First-principles data

compound & symmetry & system & expt. & functional & remark & result \\
\hline
VP$_{2}$ & C2/m & - & - & r2SCAN meta-GGA & - & mean atomic volume 13.6 A^3/atom \\
Au2SiSe3 & Cmc21 & on the lattice of Ag2SiSe3 & - & GGA-PBEsol & - & theoretical lowest direct band-gap energy E$_{dir}$ 1.202 eV \\
LaAgGe2S6 & C2/c & - & - & r2SCAN meta-GGA & - & occupied Ge 4s band center relative to the valence band maximum -10.17 eV; Ge 4p orbital occupancy per atom 2.1; S 3p orbital occupancy per atom 4.6; occupied S 3p band center relative to the valence band maximum -2.42 eV \\
NbCsO$_{3}$ & P$\bar{1}$ & - & - & r2SCAN meta-GGA & - & average Bader volume per Cs atom 36.3 Å^3; average Bader volume per Nb atom 9.6 Å^3; average Bader volume per O atom 16.4 Å^3 \\
Al$_{2}$NiLa & Cmcm & - & - & r2SCAN meta-GGA & - & C44 41.0 GPa; C55 79.9 GPa; C66 34.3 GPa \\
Rh$_{5}$Hf$_{2}$As & Pbam & - & - & r2SCAN meta-GGA & - & L* 78; a* -1; CIE 1976 b* coordinate 1; colour coordinate C* (CIELAB) 2 \\
CoPdO$_{2}$ delafossite & - & at 2.5 GPa & CoPdO2 (R-3m): plasma energy = 0.285 eV (along c, at room temperature, from a fit to reflectance spectra, on a single crystal) & GGA-PBEsol & doubtful: two programs disagree under PBEsol & bare c-axis plasma frequency ω$_{p}$,c 0.319 eV; c-axis resistivity scaling figure of merit (ρ$_{0λ}$) 2295 10⁻¹⁶ Ω m² \\
Au$_{3}$AgLa$_{2}$Si$_{4}$ & P$\bar{4}$m2 & - & - & r2SCAN meta-GGA & - & La 5d PDOS at E$_{F}$ (states/eV/La atom) 0.40; La 4f PDOS at E$_{F}$ (states/eV/La atom) 0.083; Ag 4d PDOS at E$_{F}$ (states/eV/Ag atom) 0.074; Au 5d PDOS at E$_{F}$ (states/eV/Au atom) 0.092; Si 3p PDOS at E$_{F}$ (states/eV/Si atom) 0.27 \\
Ti$_{2}$TaScP$_{2}$ & I4mm & - & - & r2SCAN meta-GGA & - & ρ$_{ph}$(300 K) in the ab plane 19.39 micro-ohm cm; phonon-limited resistivity along the c axis at 300 K 223.2 micro-ohm cm; electron-phonon coupling constant λ 0.264; electron mean free path at 300 K 7.842 nm \\
Ga$_{4}$Au$_{7}$Ca$_{3}$ & C2/m & - & - & r2SCAN meta-GGA & - & bare conduction-electron plasma energy E$_{p}$ 4.34 eV; minimum Drude plasma frequency over polarization directions 3.98 eV; lowest plasmon excitation energy 11.70 eV; −ε′/ε″ (633 nm) 0.60; percentage of solar radiation absorbed by an opaque slab 32 %; visible light transmittance of a 10 nm film 27 % \\
Y2AuSb4 & P-4m2 & - & - & r2SCAN+rVV10 & - & DOS at the Fermi level 0.38 per eV per atom \\
RbMg(SO4)2 & P-3 & - & - & HSE06 hybrid DFT & - & theoretical spin-resolved band gap (one channel) 8.23 eV \\